Calculated properties

Compound, Symmetry, System, Method, Remark, Result, lab value
BiNiTeO6, "P-31c, No. 163", -, r2SCAN+U, -, net magnetic moment 0.1 μB per atom, -
Sc4AsTe3, "Cmmm, No. 65", -, DFT-r2SCAN, -, resistivity rise at 300 K 0.36 % per K; resistivity at 77 K 7.2 μΩ cm; resistivity of 8nm wire along best of three axes at 300 K 58 μΩ cm; current weighted mean free path at 300 K 5.4 nm; Drude lifetime at 300 K 12 fs; electronic thermal conductivity by Wiedemann Franz at 300 K 16 W/(m K), -
CaMgP2Te3Se3, "P1, No. 1", -, rev-vdW-DF2, -, volume 28 Å³ per atom, -
ScAlCO, "P63mc, No. 186", "N replacing O, under the most favorable growth conditions for the defect", r2SCAN with HSE06 band edges, -, formation energy with Fermi level at valence band top (charge 0) 1.86 eV; formation energy with Fermi level at valence band top (charge -1) 1.89 eV, -
ZnInAlTe2Se2, "P1, No. 1", -, r2SCAN+rVV10 and r2SCAN, -, hole Frohlich coupling 0.654; hole polaron binding 18 meV; hole polaron mass 0.40 m_e; mean longitudinal polar phonon 27 meV, -
RbNpTaO6, "Imma, No. 74", -, DFT-r2SCAN, -, energy above hull 24 meV/atom; cohesive energy 6.29 eV/atom; density 6.49 g/cm³; formation energy with spin-orbit coupling -2.976 eV/atom, -
Cs3Ac2NpSe6, "C2/m, No. 12", -, r2SCAN+rVV10 shifted to the HSE06 gap, -, calculated onset above band gap 0.15 eV; onset of direct absorption at 10 per μm 3.95 eV; direct absorption at 589 nm 0.00 per μm; efficiency of an ideal solar cell 0.5 μm thick by direct absorption 12.6 %, -
Mn(OH)F, "R3m, No. 160", -, DFT-HSE06, -, calculated band gap 4.0 eV, -
MgCdCo2F8, Cmmm, -, r2SCAN+U, -, field gradient Vzz (Mg) 0.33 ×10²¹ V/m²; field gradient's asymmetry (Mg) 0.99; quadrupole coupling size (Mg) 1.60 MHz; highest NQR line (Mg) 0.425 MHz; field gradient Vzz (Cd) 7.39 ×10²¹ V/m²; field gradient's asymmetry (Cd) 0.07, -
K3Pm2YSe6, "C2/m, No. 12", -, r2SCAN+rVV10, -, electron density of states mass 1.4 m_e; effective density of conduction states at 300 K 4e+19 per cm³; distance to the next conduction band 0.36 eV; hole mass 0.73 m_e; hole density of states mass 1.4 m_e; effective density of valence states at 300 K 4.1e+19 per cm³, -
CaPtO3, Cmcm, -, DFT-PBEsol, -, volume 11 Å³ per atom, volume 11.40 Å³/atom (diffraction)
BaCu4Sb2, "R-3m, No. 166", -, DFT-HSE06, -, calculated band gap with spin-orbit coupling 0.00 eV, -
La3Zn3Ge2, Cmcm, -, DFT-r2SCAN, -, nearest neighbours (Zn–Zn) 2.38 Å; nearest neighbours (Zn–Ge) 2.51 Å; nearest neighbours (La–Zn) 3.15 Å; nearest neighbours (La–Ge) 3.18 Å, -
In2VF6, "C2/m, No. 12", spins antiparallel between neighbouring (010) planes, BEEF-vdW, -, largest spin moment on one atom 1.054 μB, -
TiRuSb, "Pnma, No. 62", -, DFT-r2SCAN, -, field gradient Vzz (Ti) 1.66 ×10²¹ V/m²; field gradient's asymmetry (Ti) 0.98; quadrupole coupling size (Ti) 9.90 MHz; highest NQR line (Ti) 1.90 MHz; field gradient Vzz (Ru) -4.06 ×10²¹ V/m²; field gradient's asymmetry (Ru) 0.81, -
Ba2HfO4, I4/mmm, -, Boltzmann equation in the hybrid HSE06, -, "share of the lattice thermal conductivity that is tunnelling between modes at 300 K by the Boltzmann equation in HSE06 7.80 %; ratio of the best direction's lattice thermal conductivity to the worst's at 300 K by the Boltzmann equation in HSE06 1.35; lattice thermal conductivity in its worst direction at 300 K by the Boltzmann equation in HSE06 3.05 W/(m K); mean width of the phonons, as a share of their frequency, at 300 K by the Boltzmann equation in HSE06 3.71 %; mean lattice thermal conductivity in HSE06 at 300 K 3.8 W/(m K)", -
Ta3NbFe8, "R3m, No. 160", -, DFT-r2SCAN, -, plasma frequency 3.75 eV; rms Fermi velocity 2.70 ×10⁵ m/s; resistivity times mean free path 10.6 ×10⁻¹⁶ Ω m²; lowest plasma frequency 3.63 eV; highest plasma frequency 3.80 eV; resistivity times mean free path along best axis 10.2 ×10⁻¹⁶ Ω m², -
Ba2ThIrO6, Fm-3m, -, DFT-HSE06, -, sizes of the largest moments within atomic spheres (Ir) 0.53 μB, -
NdMnO3, Pnma, -, r2SCAN+U, -, bulk over shear modulus 2.21; longitudinal sound speed 5.99 km/s; transverse sound speed 3.18 km/s; mean sound speed 3.56 km/s; Debye temperature 462 K; minimum lattice thermal conductivity 1.3 W/(m K), -
Cs2KSn2Cl7, I4/mmm, -, r2SCAN+rVV10 shifted to the HSE06 gap, -, refractive index at 589 nm (across c) 2.32; refractive index at 589 nm (along c) 2.05, -
"LaRh(010)/BaSnO3(100) interface, lattice match 3", -, -, r2SCAN+rVV10, this method failed a lab check: work of separation, work of separation 3.19 J/m², -
NiSc6Br10, P-1, -, r2SCAN+rVV10, -, bulk modulus 30 GPa, -
RbWOBr4, "C2/m, No. 12", -, r2SCAN+U+rVV10, -, elastic constant (C46) -3.6 GPa, -
Mn3Ni2Si, "Fd-3m, No. 227", -, DFT-r2SCAN, -, elastic constant (C11) 263 GPa; elastic constant (C12) 71.9 GPa; elastic constant (C44) 86.5 GPa, -